Formula, Space group, Case, Theory, Remark, Result, experimental value
Yb2Sr3As3, "P6_3/mcm, No. 193", -, r²SCAN+rVV10, -, shear modulus 30 GPa; Young's modulus 73 GPa, -
C22H16N2O, "P1, No. 1", -, HSE06, -, calculated least direct gap 3.48 eV; calculated band gap with spin-orbit coupling 3.48 eV, -
ZrSbS4, "C2/m, No. 12", -, r²SCAN+rVV10, -, states at Fermi level with spin-orbit coupling 0.32 per eV per atom, -
FeSn2B2O6, "C2/m, No. 12", -, r²SCAN+U+rVV10, -, energy above hull 152 meV/atom; density 4.84 g/cm³; formation energy with spin-orbit coupling -1.900 eV/atom, -
LaB8, "P6/mmm, No. 191", -, HSE06, -, calculated band gap 0.00 eV, -
BiAu4Ca, "F-43m, No. 216", -, r2SCAN, -, states at Fermi level with spin-orbit coupling 0.49 per eV per atom, -
Fe3MnO5, "Cmcm, No. 63", -, r²SCAN+U, -, field gradient Vzz (Mn) 5.35 ×10²¹ V/m²; field gradient's asymmetry (Mn) 0.39; quadrupole coupling size (Mn) 42.7 MHz; highest NQR line (Mn) 12.4 MHz, -
KAg3Te2, C2/m, -, r²SCAN+rVV10, -, calculated least direct gap with spin-orbit coupling 0.51 eV, -
Ti5Sb3, "P6_3/mcm, No. 193", -, r2SCAN, -, nearest neighbours (Ti–Ti) 2.71 Å; nearest neighbours (Ti–Sb) 2.72 Å, -
Ag3BiO4, P-43m, -, r2SCAN, -, volume 17.3 Å³/atom, -
cubic perovskite NbBaO3, "Pm-3m, No. 221", -, r2SCAN, -, absorption of a small sphere in water (400 to 700 nm) 7.8 μm²/μm³; absorption of a small sphere in water (700 to 1350 nm) 52 μm²/μm³, -
Sr2OCN2, "R-3m, No. 166", -, rev-vdW-DF2, -, energy of formation -1.58 eV/atom, -
Ga3Ir4Ni, "I4/mmm, No. 139", -, r2SCAN, -, density 15.9 g/cm³, -
PdCaO3, "Imma, No. 74", -, r2SCAN, -, hole mass (along b) 1.1 m_e; hole mass (along a) 1.9 m_e; hole mass (along c) 4.9 m_e, -
SnRu4Ta3, "Pmmm, No. 47", -, r2SCAN, -, colour CIELAB (L*) 79; colour CIELAB (a*) -3; colour CIELAB (b*) -1; colour CIELAB (C*) 3, -
GaCd2AgS4, "I-42m, No. 121", -, mBJ, doubtful, hole mass (harmonic mean over directions) 1.362 m_e, -
Ni3Rh2, "Immm, No. 71", "(100) in-plane biaxial strain of -1.5%, no out-of-plane cell relaxation", PBEsol, -, "density of states within about 0.2 eV of the Fermi level 1.831 states/eV per atom; largest spin moment on one atom 0.000 μB; energy relative to the unstrained cell 8.077 meV/atom; mean in-plane stress, positive in tension -8.502 GPa", -
CaH2P4O12, "P2_1/c, No. 14", -, r2SCAN, -, mean on site force constant (Ca) 143 N/m; mean on site force constant (H) 186 N/m; mean on site force constant (P) 1048 N/m; mean on site force constant (O) 413 N/m, -
Mo2YLiO8, "P-1, No. 2", -, r2SCAN, -, mean electron mass 20.00 m_e, -
AuCrY2C, "P4/mmm, No. 123", -, r2SCAN, -, plasma frequency 3.77 eV; rms Fermi velocity 5.58 ×10⁵ m/s; resistivity times mean free path 20.0 ×10⁻¹⁶ Ω m²; lowest plasma frequency 3.17 eV; highest plasma frequency 4.75 eV; resistivity times mean free path along best axis 13.4 ×10⁻¹⁶ Ω m², -
β-B2O3, -, "substitutional germanium impurity at the boron site (Ge_B), growth conditions giving the lowest defect formation energy", r²SCAN with HSE06 band edges, further charges may be stable, formation energy with Fermi level at valence band top (charge 0) 4.48 eV; formation energy with Fermi level at valence band top (charge -1) 9.09 eV, -
SnP2Se6, "R3, No. 146", -, r²SCAN+rVV10, -, lattice thermal conductivity in its best direction at 300 K by the Boltzmann equation in r2SCAN 2.89 W/(m K), -
open-framework Si (Si24), -, "(010) in-plane biaxial strain of +1%, no out-of-plane cell relaxation", r2SCAN, -, calculated smallest direct gap 0.791 eV, "unstrained Si (Cmcm): smallest direct gap 1.39 eV (powder, optical absorption edge)"
ZnO, "F-43m, No. 216", interstitial lithium (Li_i), r²SCAN with HSE06 band edges, -, transition level above valence band (+1/0) 2.37 eV; transition level below conduction band (+1/0) 0.03 eV, "ZnO (P63mc): defect level below the conduction band 0.05 eV (for Li, donor, interstitial)"